MgHfN2 (space group #141) / LDA / volume 10.8 Å³/atom
Li2MnF5 (space group C2/c) / r²SCAN+U / volume 10.5 Å³/atom [experimental value: volume 10.62 Å³/atom (diffraction)]